crystal	space group	system	functional	remark	result	experiment
Cr2Co3Ir3	Fmmm	+2.25% uniaxial strain along [100]	PBEsol+DMFT	-	γ 47.128 mJ/(mol K²)	-
Y5Ti3N8	R-3m	C2/m order with 50% unlike pairs	PBEsol+DMFT	-	γ 13.62 mJ/(mol K²)	-
amorphous As40In9Se51	-	-	r²SCAN+rVV10	a learned potential made the glass	vibrational entropy at room temperature 4.98 k_B per atom; ZPVE 25.8 meV/atom	-
RuIrGa2	Fm-3m, cubic	-	PET-OMAD-S (machine-learned potential)	-	lowest zone-center optical phonon frequency (negative if imaginary) 156.1 cm-1; directionally averaged linear coefficient of thermal expansion (CTE) at room temperature 10.16 ppm/°C; mode-averaged Grüneisen parameter at room temperature 2.266; molar heat capacity at constant pressure and 300 K 96.28 J/(mol K); entropy S at T = 298.15 K 132.76 J/(mol K)	-
AuInGa2O6	Cmmm, orthorhombic	-	PET-MAD, harmonic, at constant volume, on a structure that the potential relaxed and DFT didn't	-	harmonic phonon heat capacity at 298 K calculated with a machine-learned potential 192 J/(mol K)	-
Ta2ReBe2	P4/mbm, tetragonal	-	r²SCAN	-	energy above the convex hull 0.0 meV/atom; E_coh per atom 6.66 eV/atom; density of states at the Fermi level 0.29 per eV per atom; band-structure Sommerfeld coefficient γ_band 3.40 mJ/(mol K²); crystal density 14.44 g/cm3; heat of formation with spin-orbit effects included -0.459 eV/atom	-
In2Te3	Imm2, orthorhombic	-	r²SCAN+rVV10	-	constant-volume heat capacity at 50 K 66.5 J/(mol K); constant-volume heat capacity at 100 K 100.5 J/(mol K); constant-volume heat capacity at 200 K 117.5 J/(mol K); constant-volume heat capacity at 298 K 121.5 J/(mol K); constant-volume heat capacity at 600 K 124.0 J/(mol K); constant-volume heat capacity at 1000 K 124.5 J/(mol K)	heat capacity = 124.7 J/(mol K) (orthorhombic ordered metal-deficient zinc blende, powder, 298.15 K, Tian-Calvet and relaxation calorimetry)
Y4FeRuCo2	Pm, monoclinic	+1.5% biaxial strain in the (010) plane	PBEsol+DMFT	-	γ 53.528 mJ/(mol K²)	-
SrAu2Si2	P4/nmm, tetragonal	-	r²SCAN	-	energy above the convex hull 36 meV/atom; E_coh per atom 4.09 eV/atom; density of states at the Fermi level 0.37 per eV per atom; band-structure Sommerfeld coefficient γ_band 4.35 mJ/(mol K²); crystal density 8.95 g/cm3; heat of formation with spin-orbit effects included -0.525 eV/atom	-
NaCl·2H2O	P21/c, monoclinic	-	r²SCAN+rVV10	-	constant-volume heat capacity at 50 K 28.8 J/(mol K); constant-volume heat capacity at 100 K 64.0 J/(mol K); constant-volume heat capacity at 200 K 103.2 J/(mol K); constant-volume heat capacity at 298 K 122.4 J/(mol K); constant-volume heat capacity at 600 K 147.2 J/(mol K); constant-volume heat capacity at 1000 K 162.4 J/(mol K)	-
CrCo4Ni	P4/mmm, tetragonal	-	r²SCAN	-	energy above the convex hull 148 meV/atom; E_coh per atom 4.37 eV/atom; density of states at the Fermi level 0.90 per eV per atom; band-structure Sommerfeld coefficient γ_band 12.66 mJ/(mol K²); crystal density 8.88 g/cm3	-
V3RuNi3Si5	R3m, rhombohedral	-	PBEsol+DMFT	-	γ 26.63 mJ/(mol K²)	-
Co3N	P6322	-1.5% biaxial strain in the (11-20) plane, other dimensions held	PBEsol+DMFT	-	γ 38.708 mJ/(mol K²)	-
Ce3Sn5	Cmcm, orthorhombic	-	r²SCAN	-	energy above the convex hull 6 meV/atom; E_coh per atom 4.24 eV/atom; density of states at the Fermi level 0.82 per eV per atom; band-structure Sommerfeld coefficient γ_band 15.52 mJ/(mol K²); crystal density 7.43 g/cm3; heat of formation with spin-orbit effects included -0.709 eV/atom	-
Ni3P	-	slab model of the (001) surface, about 10 Å thick	PBEsol+DMFT	-	γ 6.916 mJ/(mol K²)	-
HfRhGe	Pnma, orthorhombic	-	PBEsol+DMFT	-	γ 5.124 mJ/(mol K²)	-